Ru3Sc3SiAs2 in P-62m by r2SCAN -> V/N 15.8 Å³/atom
Y3Al in Immm by r2SCAN -> V/N 28.4 Å³/atom
corundum-type Ti2O3 in R-3c by rVV10 -> V/N 10.7 Å³/atom; vs experiment: volume = 10.53 Å³/atom (diffraction)
ZrAgAu in Imm2 by r2SCAN -> V/N 18.7 Å³/atom
zinc tin selenide (Zn2SnSe4) in I-4 by r²SCAN+rVV10 -> V/N 25.1 Å³/atom
zirconium germanide (Zr5Ge) in P-62m by r2SCAN -> V/N 21.7 Å³/atom
Au5O4B in C2/c by r2SCAN -> V/N 15.7 Å³/atom
Al4P3Sb in R3m by r2SCAN -> V/N 22.5 Å³/atom
intermetallic Co6NiTa2Ti2 in P3m1 by PBEsol -> V/N 12.5 Å³/atom
Li2NpO4 in Pnma by r²SCAN+U -> V/N 11.4 Å³/atom
NiRh4 in Immm by r2SCAN -> V/N 13.2 Å³/atom
magnesium telluride (MgTe) in R3m, (0001) plane strained biaxially by -1% by mBEEF -> V/N 33.3 Å³/atom; vs experiment: unstrained MgTe (P63mc): volume = 32.42 Å³/atom (diffraction)
calcium gold antimonide (Ca3Au2Sb2) in C2/m by r²SCAN+rVV10 -> V/N 26.2 Å³/atom
Rb2C2O4 in Pbam by r2SCAN -> V/N 16.1 Å³/atom; vs experiment: volume = 16.09 Å³/atom (diffraction)
neptunium oxide (NpO3) in I4/mcm by r²SCAN+U -> V/N 18.0 Å³/atom
TiGeSi in C2/c by r2SCAN -> V/N 14.9 Å³/atom
niobium sulfide (NbS2) in P63mc by LDA -> V/N 18.1 Å³/atom
Mg4ScAlO7 in P63/mmc by rigid-ion Morse (force field) -> V/N 11.4 Å³/atom
Pd15P2 in R-3 by r2SCAN -> V/N 14.9 Å³/atom; vs experiment: volume = 14.65 Å³/atom (diffraction)
intermetallic AgNi3PdSn in R3m by r2SCAN -> V/N 14.2 Å³/atom
4Hc-TaSe2 by r²SCAN+D3(BJ) -> V/N 22.0 Å³/atom; vs experiment: volume = 21.75 Å³/atom (diffraction)
SnK2Cl2I4 in C2/m by r²SCAN+D3(BJ)-ATM -> V/N 36.6 Å³/atom
MnCdZnO3 in P-3m1 by PBEsol (remark: not the ground state) -> V/N 11.1 Å³/atom
SiO2 in I-42d by LDA -> V/N 14.8 Å³/atom; vs experiment: SiO2 (P3221): volume = 13.03 Å³/atom (diffraction)
Sn3Si2 in R3m by GFN1-xTB (tight binding) -> V/N 28.7 Å³/atom
intermetallic Nb2IrPt5 in I4/mmm, uniaxially strained by -1% along [100] by BEEF-vdW -> V/N 15.9 Å³/atom
sodium tin fluoride (Na2SnF6) in P42/mnm by r2SCAN -> V/N 14.2 Å³/atom
TiPtSi in F-43m by SCAN+rVV10 -> V/N 16.5 Å³/atom
RbHS3 in P21 by r²SCAN+rVV10 -> V/N 24.1 Å³/atom
PtGdSbO6 in P312 by r2SCAN -> V/N 13.1 Å³/atom
magnesium gold carbide (Mg31AuC48) in Cm by r2SCAN -> V/N 10.9 Å³/atom
CdBH5 in C2/c, (001) plane strained biaxially by -0.5% by HSE06 -> V/N 10.4 Å³/atom